DFT results

bismuth manganese telluride (Bi2MnTe4) (R-3m); PBE0; theoretical band gap: 1.90 eV [experimental value: band gap = 0.17 eV (single crystal, 30 K, infrared interband onset)]
cadmium mercury selenide (Cd3HgSe4) (R3m); GW (G₀W₀@r²SCAN); theoretical band gap: 0.80 eV
AgCrO2F2 (P2_1/m); r²SCAN+U; theoretical band gap: 0.83 eV
Y3Ni2Al9 intermetallic (Immm); DFT-r2SCAN; theoretical band gap: 0.00 eV
Y5NiRu4 (P4/mmm); DFT-r2SCAN; theoretical band gap: 0.00 eV
potassium titanium selenide (KTi5Se8) (C2/m); DFT-HSE06; theoretical band gap: 0.71 eV
AgSn2InTe4 (P2/m); LAK; theoretical band gap: 0.00 eV
full-Heusler Fe2TiGe (Fm-3m); DFT-HSE06; theoretical band gap: 1.77 eV
TiWRu3Co2Ni (I2_12_12_1), at a pressure of 8 GPa; BEEF-vdW; theoretical band gap: 0.00 eV
lutetium nitride (Lu2N) (R-3m), lattice fixed to that of Sc2N; DFT-r2SCAN; theoretical band gap: 0.00 eV
indium gallium aluminum arsenide (In4Ga3AlAs8) (P-4m2), uniaxially strained by -3% along [110]; DFT-PBEsol; theoretical band gap: 0.00 eV
copper tin germanide (Cu4SnGe) (P-6m2); DFT-r2SCAN; theoretical band gap: 0.00 eV